Laboratory data

Researchers measured RbBe2B3O7 (Pmn21, 52 atoms per cell, 293 K, diffraction) and found that its unit cell volume is 598.5 Å³.
Researchers measured Ba2UP2O10 (C2/m, Z = 2, 293 K, diffraction) and found that its unit cell volume is 460.6 Å³.